Crystal & Space group & System & Method & Remark & Result & experiment \\
\hline
InGaAs₂(112) [P4̄m2] [zincblende (110)]/AlGaAs₂(100) [P4̄m2] [zincblende (110)] junction, lattice match 3 & - & - & HSE & not checked against measurements & VBM of InGaAs₂ relative to AlGaAs₂ 0.39 eV; CBM of InGaAs₂ relative to AlGaAs₂ -0.79 eV & - \\
RhTi₂Zr & Immm & - & r²SCAN & - & ωp 3.73 eV; RMS Fermi velocity 3.39 ×10⁵ m/s; ρλ 12.9 ×10⁻¹⁶ Ω m²; minimum plasma frequency 2.50 eV; plasma frequency along the direction where it is highest 4.72 eV; electrical resistivity times electron mean free path (ρ·λ) for transport along the best axis 8.36 ×10⁻¹⁶ Ω m² & - \\
3R-copper scandium oxide & - & Zr_Sc defect & DD-RSH-CAM & - & E(-1/+1) - E_VBM 3.54 eV; E_CBM - E(-1/+1) 1.07 eV & - \\
Ga₂ZnBa₆ & Immm & - & r²SCAN & - & shortest Ga–Ga bond length 2.49 Å; shortest Ba–Ga bond length 3.42 Å; shortest Ba–Zn bond length 3.63 Å & - \\
SiO2 & I-42d & +2% uniaxial strain along [110] & r²SCAN & - & frequency of the lowest Γ-point optical mode (negative values denote imaginary frequencies) 128.5 cm⁻¹; average high-frequency dielectric constant 2.129; static refractive index n(0) averaged over directions 1.459 & unstrained SiO2 (amorphous): electronic permittivity 2.25; unstrained SiO2 (amorphous, fused silica): refractive index 1.459 (fiber) \\
ZnHg₃Se₄ & I4̄2m & - & r²SCAN+rVV10 & - & C11 66.8 GPa; C12 48.6 GPa; C13 50.2 GPa; C33 67.9 GPa; C44 22.2 GPa; C66 24.0 GPa & - \\
Ge₃Si & Pmm2 & (0 1 0) slab, H-terminated 13.0 Å slab & r²SCAN & - & conduction band minimum below the vacuum level 3.7 eV & - \\
ScCuBaSe₃ & Cmcm & - & HSE06 with spin–orbit coupling & - & intrinsic thermopower at 900 K -79 μV/K & - \\
WZ indium phosphide & - & under +2.25% shear between [0001] and [11̄00] & HSE & - & electron band mass 0.09 mₑ & InP (P63mc): electron mass 0.078 m_e (nanostructure, along c, magneto-photoluminescence up to 29 T) \\
CuCr2O4 & I41/amd & - & r²SCANh & - & theoretical Eg^dir 1.56 eV; mass per unit volume 5.50 g/cm3; ΔE vs. competing phases 7 meV/atom & density 5.4 g/cm³ (tetragonal, 298 K) \\
CdRbB₃O₆ & C2/c & - & r²SCAN & - & hole effective mass at 5° from [101̄] 1.6 mₑ; hole eff. mass (b direction) 8.9 mₑ; hole effective mass at 26° from [101] 9.3 mₑ & - \\
CrMo₂Ti & F4̄3m & - & r²SCAN & - & enthalpy of formation 0.0 eV atom⁻¹ & - \\
ZnBeSi₂P₄ & I4̄ & - & r²SCAN's harmonic phonons & - & zero-point correction to Eg from r2SCAN phonons, excluding lattice expansion -85 meV; band gap renormalization at 300 K (fixed lattice, r2SCAN phonons) -136 meV & - \\
AlPt₄CoRu₂ & P4/mmm & same cell size and shape as Ru₂CoPt₄Cu & HSE & - & near-Fermi-level density of states (DOS, window half-width ≈ 0.2 eV) 0.521 states/eV per atom; electron spin polarization in an energy window around EF 19.93 %; maximum site-projected spin moment 2.482 μ_B & - \\
NpSr₂Cs₂S₆ & C2/m & - & r²SCAN+rVV10 & - & density of states effective mass for electrons 4.3 mₑ; effective density of states in the conduction band at 300 K 2.2e+20 cm^-3; energy separation to the next conduction band of the same spin 0.03 eV; effective mass of a hole (m*h) 2.5 mₑ; hole density-of-states effective mass 2.6 mₑ; effective density of states for holes at T = 300 K 1.1e+20 cm^-3 & - \\
Sn₂Y₆TeSe₃ & C2/m & - & r²SCAN+rVV10 & - & bulk modulus 69 GPa & - \\
NiC₈H₁₂S₄ & P1̄ & - & r²SCAN & - & bandgap (r2SCAN, SOC not included) 0.46 eV & - \\
Ag₂Yb & I4/mmm & - & r²SCAN & - & imaginary part of the interband dielectric function at 3 eV 6.2; imaginary part of the interband dielectric function at 5 eV 5.8 & - \\
KCeN₄H₈ & C2/c & - & r²SCAN shifted to the HSE06 gap & - & index of refraction at 589 nm along a principal axis tilted 50° from a 1.61; index of refraction at 589 nm for light polarized 18° from the c-axis 1.64; refractive index for 589 nm light polarised parallel to the b-axis 1.65 & - \\
LaPt2Ge & Pnma & - & r²SCAN & - & optical dielectric constant (real part, 633 nm) 6.8; dielectric loss factor ε″ at 633 nm wavelength 25 & - \\
In₂MgSr & Fm3̄m & - & r²SCAN & without LO-TO splitting & highest phonon wavenumber at q = 0 (without LO–TO splitting) 147 cm⁻¹ & - \\
Mn₂Mo & Fd3̄m & - & r²SCAN & - & density of states at the Fermi level 0.66 per eV per atom & - \\
Ga2SiSe & I-42d & Se vacancy, in the growth that favours it most & r²SCAN with HSE06 band edges & further charges may be stable & E_f(q = +2, EF = E_VBM) 1.12 eV; E_f(q = +1, EF = E_VBM) 1.77 eV; E_f(q = 0, EF = E_VBM) 2.19 eV; E_f(q = -1, EF = E_VBM) 3.38 eV; E_f(q = -2, EF = E_VBM) 4.52 eV & - \\
BiIn₇ & I4/mmm & - & r²SCAN & - & occupation n_6p per Bi atom 3.0; EF-referenced center of mass of the occupied Bi 6p partial DOS -2.91 eV & - \\